Simulation summary

r²SCAN+rVV10 run on lithium tantalate (11-20) on top of CaCd2Sb2(10-11) finished: shortest distance across = 2.24 Å
HSE06 hybrid DFT run on copper aluminum diselenide (101) on top of copper indium sulfide (101) (remark: not checked against measurements) finished: valence offset (film less substrate) = 0.01 eV, conduction offset (film less substrate) = 1.13 eV
r2SCAN meta-GGA run on IrRhLa6 (P-31c, No. 163) finished: plasma frequency = 2.14 eV, rms Fermi velocity = 2.28 ×10⁵ m/s, resistivity times mean free path = 26.4 ×10⁻¹⁶ Ω m², lowest plasma frequency = 1.78 eV, highest plasma frequency = 2.73 eV, resistivity times mean free path along best axis = 17.3 ×10⁻¹⁶ Ω m²
r2SCAN meta-GGA run on Hf3Zr2In2 (C2/m) finished: interband ε2 (3 eV) = 15, interband ε2 (5 eV) = 9.1
r²SCAN+rVV10 run on USr2Cs2Se6 (C2/m, No. 12) finished: mean Bader charge (Cs) = 0.80 e, mean Bader charge (Sr) = 1.50 e, mean Bader charge (U) = 2.03 e, mean Bader charge (Se) = -1.10 e
r²SCAN with HSE06 band edges run on Hf2La2O7 pyrochlore, vacancy on the O sublattice, Wyckoff site 48f, x = 0.42, y = 0.12, z = 0.12, optimal growth conditions for forming this defect (remark: further charges may be stable) finished: formation energy with Fermi level in mid gap = -1.19 eV
rVV10 run on WCl6 (R-3, No. 148), under 2 GPa finished: volume = 23.0 Å³ per atom [experiment: WCl6 (R-3) at ambient pressure: volume = 25.50 Å³/atom (diffraction)]
r²SCAN+U shifted to the HSE06 gap run on BaNi2Sc8O15 (Cmc21) finished: refractive index at 589 nm (along a) = 2.02, refractive index at 589 nm (along b) = 2.04, refractive index at 589 nm (along c) = 2.02
r²SCAN+U run on colquiriite-type NiCaLiF6 finished: hole mass (in the ab plane) = 8.9 m_e
r²SCAN with HSE06 band edges run on monoclinic ZrO2 (P21/c, No. 14), O-site H, Wyckoff 4e, x = 0.43, y = 0.17, z = 0.66 finished: transition level above valence band (+1/0) = 4.61 eV, transition level below conduction band (+1/0) = 0.59 eV
r2SCAN meta-GGA run on Sc8C3OSe3 (R-3m, No. 166) finished: electrons per atom (filled shells, Sc 3d) = 1.7, band centre from the Fermi level (filled shells, Sc 3d) = -2.83 eV, electrons per atom (filled shells, C 2p) = 3.5, band centre from the Fermi level (filled shells, C 2p) = -2.57 eV, electrons per atom (filled shells, O 2p) = 5.0, band centre from the Fermi level (filled shells, O 2p) = -5.91 eV
DFT (PBEsol) run on SmH2 (Fm-3m, No. 225), (311) facet, t_film = 8.2 Å finished: net moment = 1.99 μB per atom